Simulation summary

When Rb3KTl2Br6 in C2/m is calculated with HSE06, the computed band gap is 4.52 eV. We ran r2SCAN+rVV10 on the (101̄) monoclinic C₁₀H₁₄N₂O₈P₂Zn₂ surface in P2₁/c (top layer a half layer of H, then HO (out of HO₂), HP, CH, CO₂, H, ZnN, C, C, C, C, C, C, ZnN, H, CO₂, CH, H, HP, HO₂ and 2 H, from the bulk band edges) and found that its surface electron affinity is 3.65 eV. When monoclinic Na₃MnNp₂Te₆ in C2/m is calculated with r2SCAN+rVV10, the site moments (Mn) is 4.49 μB and the site moments (Np) is 3.67 μB. When monoclinic NiSiO₃ in C2/c is calculated with r2SCAN+U, the volume is 10.7 Å³/atom. We ran HSE06 on monoclinic KFe₂PdCl₈ in C2/m and found that its computed band gap is 1.66 eV. We ran r2SCAN on SrZr4(AsO4)6 in R-3 and found that its bulk over shear modulus is 1.34, its longitudinal sound speed is 5.05 km/s, its transverse sound speed is 3.09 km/s, its mean sound speed is 3.41 km/s, its Debye temperature is 402 K and its minimum lattice thermal conductivity is 0.98 W/(m K). We ran r2SCAN+rVV10 on amorphous zirconium hafnium niobium yttrium oxide (Zr₀.₃₆Hf₀.₂₆Nb₀.₂₃Y₀.₁₅O₂.₀₄) (remark: a learned potential made the glass) and found that its electronic dielectric constant is 4.69 and its static dielectric constant is 23.2. When cubic BAs in F-43m is calculated with PBEsol, the computed smallest direct gap is 3.239 eV. When BAs (F-43m) is measured, the smallest direct gap is 4.12 eV (zinc blende, 300 K, spectroscopic ellipsometry).